Computed values

When YRhIrGe2 (space group P4/nmm) is calculated with DFT (r2SCAN), the real part ε1 of the complex permittivity for 633 nm light is -0.69 and the ε″(633 nm) is 15.

When Be3P2 (space group Ibam) is calculated with HSE06 with spin-orbit coupling where it matters, averaged at 300 K, over all directions, the average effective mass of holes with the HSE06 hybrid functional is 0.27 m_e.

When Fm-3m ErSb(100) covered by C2/m CoGe(001) is calculated with r²SCAN+rVV10, the interfacial work of separation is 2.02 J/m2, the minimum interfacial distance is 2.39 angstrom and the work function of CoGe minus that of ErSb is 0.11 eV.

We ran r²SCAN + spin-orbit coupling on LaHBr2 (space group P63/mmc) and found that its magnitude of the valence-band spin splitting is 0.00 meV, its valence-band spin-splitting constant is 0.00 eV Å, its conduction-band spin splitting is 0.00 meV and its linear spin-splitting coefficient of the conduction band is 0.00 eV Å.

We ran r²SCAN+U on Sr4NbVO8 (space group Cmmm) and found that its net magnetization is 0.00 Bohr magnetons per atom.

We ran r²SCAN+DMFT at 600 K with a fixed double counting, paramagnetic on Pd9Pb (space group P4/mmm) (double counting: fixed, bands: r2scan, kelvin: 600) and found that its gap in the paramagnetic DMFT spectral function is 0.0 eV, its DMFT mass enhancement is 1.20, its maximum persistent local moment μ_loc (one Cartesian component, paramagnetic DMFT) is 0.10 μB and its highest DMFT-calculated instantaneous local moment along the quantization axis is 0.71 μB.

We ran r²SCAN+rVV10 on RbNp2Cl8 (space group P-1) and found that its N(EF) including spin-orbit coupling is 0.58 per eV per atom.

When Nb4GeC2N (space group P-6m2) is calculated with DFT (r2SCAN), the calculated band gap is 0.00 eV.

When CuCrSnS4 (space group Imma) (at 600 K) is calculated with DFT (r2SCAN), the median mean free path (MFP) of heat-conducting phonons is 86 nm, the median heat-carrier speed is 2.9 km/s and the median heat-carrier lifetime is 23 ps.

When TlSe-type InGaTe2 (space group I4/mcm) is calculated with optB86b-vdW, the formation enthalpy is -0.29 eV per atom.

We ran r²SCAN+rVV10 on P-62m Pd2Ge(11-21) covered by Pm-3m SrTl(111) and found that its interfacial work of separation is 1.82 J/m2, its minimum interfacial distance is 2.82 angstrom and its work function of SrTl minus that of Pd2Ge is -2.05 eV.

We ran r²SCAN+rVV10 on C2H5F6N2Sb (space group P21/c) and found that its formation enthalpy is -1.27 eV per atom.

We ran DFT (r2SCAN) on LaIrP (space group I41md) and found that its average on-site force constant of La is 94 N/m, its average on-site force constant of Ir is 114 N/m and its average on-site force constant of P is 138 N/m.

We ran GW (G0W0 from LDA) on SrPbTeO6 (space group P312) (on the lattice of SrSnTeO6) and found that its calculated smallest valence-to-conduction band gap at the same k-point is 4.155 eV.

In experiments on In0.5Al0.5P (alloy, F-43m), the refractive index is 2.9251 (film, at 1735.21 nm, spectroscopic ellipsometry at 1.735 µm). When ordered In0.5Al0.5P (space group I-42d) is calculated with r²SCAN shifted to the HSE06 gap, the static refractive index n(0) is 2.84, the ion-clamped dielectric constant is 8.09, the real refractive index (589 nm) is 3.11, the zero-frequency electronic birefringence Δn(0) is 0.039, the birefringence at a wavelength of 589 nm is 0.052 and the direct absorption edge (α = 1 μm⁻¹) is 2.75 eV.

When electron carriers in ordered Mg0.25Cd0.75Te (space group P-43m) is calculated with r²SCAN + spin-orbit coupling, the maximum S²σ/τ at 300 K is 1.4 ×10¹⁰ W/(m K² s), the maximum S²σ/τ at 600 K is 3.8 ×10¹⁰ W/(m K² s) and the maximum S²σ/τ at 900 K is 7.3 ×10¹⁰ W/(m K² s).